The ionization potential of In is 558 kJ/mol. Lu has an ionization potential of 524 kJ/mol. The measured ionization potential of Tc is 687 kJ/mol. The measured ionization potential of W is 759 kJ/mol. The ionization potential of the Al atom is 578 kJ/mol. Tl has an ionization potential of 589 kJ/mol.